At the r2SCAN+rVV10 shifted to the HSE06 gap level, NaSrBiCl6 [P-31c] shows an onset of direct absorption at 1 per μm of 5.14 eV, a calculated onset above band gap of 0.00 eV, an onset of direct absorption at 10 per μm of 5.20 eV, a direct absorption at 589 nm of 0.00 per μm and an efficiency of an ideal solar cell 0.5 μm thick by direct absorption of 0.0 %. At the r2SCAN+rVV10 level, MoTeSe [R3m] (at 300 kelvin) shows a median speed (heat carriers along the best direction) of 2.2 km/s and a median lifetime (heat carriers along the best direction) of 30 ps. According to PBE0, Ca3Al2Si3O12 [Ia-3d] has a calculated band gap of 7.82 eV. At the r2SCAN level, TaW₇ [P4/mmm] shows an interband ε2 (3 eV) of 20 and an interband ε2 (5 eV) of 19. According to r2SCAN+rVV10 with HSE06 band edges, Pt(111)/NaBiO₃(0001) (remark: this method failed a lab check: a barrier's change between two metals on one substrate) has an electron barrier of -0.360 eV and a hole barrier of 2.99 eV. According to r2SCAN, Nd₃TaO₇ [C222₁] has a rms displacement at 298 K (O, a) of 0.101 Å, a rms displacement at 298 K (O, b) of 0.086 Å and a rms displacement at 298 K (O, c) of 0.079 Å. At the r2SCAN+rVV10 level, MnMo₂Se₄S₂ [Cc] shows a largest spin moment within a sphere of 2.92 μB. According to LDA, K₂AgSb [Cmcm] (-2.25% [100] uniaxial strain) has a volume of 30.8 Å³ per atom. When unstrained K2AgSb (C2221) is measured, the volume is 33.97 Å³/atom (diffraction). According to r2SCAN, La₃InAl [Cmcm] has a states at the Fermi level per eV per atom of its element (La 5d) of 0.51, a states at the Fermi level per eV per atom of its element (La 4f) of 0.085, a states at the Fermi level per eV per atom of its element (In 5s) of 0.044, a states at the Fermi level per eV per atom of its element (In 5p) of 0.35 and a states at the Fermi level per eV per atom of its element (Al 3p) of 0.39. At the HSE06 level, Mn interstitial migration in tungsten disulfide [P6₃/mmc] (bulk 2H, net charge 0, unpaired electrons: 3) (remark: In r2SCAN, at the highest saddle, 1.0 electrons are in levels that lie above the host's conduction edge or under 0.15 eV below it, so they may be the host's, and the defect may not hold this charge there) shows a migration barrier (within the (0 0 1) plane) of 0.36 eV. At the r2SCAN level, NiPtCu [I4mm] shows a resistivity times mean free path along worst axis of 8.50 ×10⁻¹⁶ Ω m² and a spin polarisation of current of 43 %. At the r2SCAN with HSE06 band edges level, K on Ba's site in Ba5Pt2O9 [P321] (site 2d at 1/3 2/3 0.25) (remark: further charges may be stable) shows a unpaired electrons (charge 0) of 1 and a unpaired electrons (charge -1) of 0.00. At the r2SCAN level, Sc₂Ni₃Si [P6₃/mmc] shows an elastic constant (C11) of 293 GPa, an elastic constant (C12) of 78.5 GPa, an elastic constant (C13) of 89.4 GPa, an elastic constant (C33) of 302 GPa and an elastic constant (C44) of 60.0 GPa. At the r2SCAN level, Er₂CuB₄O₁₀ [P2₁/c] shows a bulk over shear modulus of 1.72, a longitudinal sound speed of 7.49 km/s, a transverse sound speed of 4.29 km/s, a mean sound speed of 4.76 km/s, a Debye temperature of 684 K and a minimum lattice thermal conductivity of 2.1 W/(m K). At the HSE06 level, KBiTe₂O₈ [C2/c] shows a calculated least direct gap of 3.61 eV, a calculated band gap with spin-orbit coupling of 3.12 eV and a calculated least direct gap with spin-orbit coupling of 3.47 eV. According to r2SCAN+rVV10, CeI₂F [P6₃/mmc] has a field gradient Vzz (I) of 7.65 ×10²¹ V/m², a field gradient's asymmetry (I) of 0.09, a quadrupole coupling size (I) of 127 MHz, a highest NQR line (I) of 38.1 MHz, a field gradient Vzz (F) of -5.51 ×10²¹ V/m² and a field gradient's asymmetry (F) of 0.03.